Calculated properties

In2MgSr2N4 in C2/m; r2SCAN meta-GGA; magnetization M: 0.00 Bohr magnetons per atom
orthorhombic technetium(VI) fluoride; r2SCAN+rVV10; magnetization M: 0.14 Bohr magnetons per atom
LiGeTe2 in R-3m; r2SCAN+rVV10; magnetization M: 0.00 Bohr magnetons per atom
cubic Mn3B7O13Br; r2SCAN+U; magnetization M: 0.00 Bohr magnetons per atom
Mn2N in P42/mnm; r2SCAN meta-GGA; magnetization M: 0.00 Bohr magnetons per atom
manganese(III) arsenate (MnAsO4) in P21/c; r2SCAN+U; magnetization M: 0.67 Bohr magnetons per atom
MnMoF6 in P-1; r2SCAN+U; magnetization M: 0.00 Bohr magnetons per atom
CrBaS2 in P4/nmm; r2SCAN meta-GGA (remark: the magnetic order is undecided); magnetization M: 0.00 Bohr magnetons per atom
ZnFeGeO4 in P4122; r2SCAN+U; magnetization M: 0.00 Bohr magnetons per atom
CeEuCoH6 in F-43m; r2SCAN meta-GGA; magnetization M: 0.00 Bohr magnetons per atom
Hf2CuCS2 in P3m1; r2SCAN meta-GGA; magnetization M: 0.00 Bohr magnetons per atom
CaIr2O5 in C2/m; r2SCAN meta-GGA; magnetization M: 0.00 Bohr magnetons per atom
Y4Ge2N in I4/mmm; r2SCAN meta-GGA; magnetization M: 0.00 Bohr magnetons per atom
Ga4AgP3Se2 in P1; r2SCAN+rVV10; magnetization M: 0.00 Bohr magnetons per atom
PtAgH2Cl8 in C2/m; r2SCAN+rVV10; magnetization M: 0.00 Bohr magnetons per atom
Ni3CoPt4Mn in Imm2, (001) plane strained biaxially by +3%; HSE06 hybrid DFT; magnetization M: 1.15 Bohr magnetons per atom
2H-MoSe2 in P63/mmc; rev-vdW-DF2; magnetization M: 0.00 Bohr magnetons per atom
ZnCu2As2 in C2; r2SCAN+rVV10; magnetization M: 0.00 Bohr magnetons per atom
CoSc3 in P212121; r2SCAN meta-GGA; magnetization M: 0.00 Bohr magnetons per atom
CoCu3S4 in P-43m; r2SCAN meta-GGA; magnetization M: 0.00 Bohr magnetons per atom
chalcopyrite BeSiAs2 in I-42d; HSE06+D3; magnetization M: 0.00 Bohr magnetons per atom
In6Mn6Sc in Immm; r2SCAN meta-GGA; magnetization M: 0.00 Bohr magnetons per atom
cobalt(II) metavanadate (CoV2O6) in C2/m; PBEsol+U+SOC; magnetization M: 0.33 Bohr magnetons per atom; vs observed: saturation moment per atom 0.5 μB (powder, in a saturating field, 2 K, SQUID-VSM)
normal spinel magnesium orthostannate in Fd-3m; HSE06 hybrid DFT; magnetization M: 0.00 Bohr magnetons per atom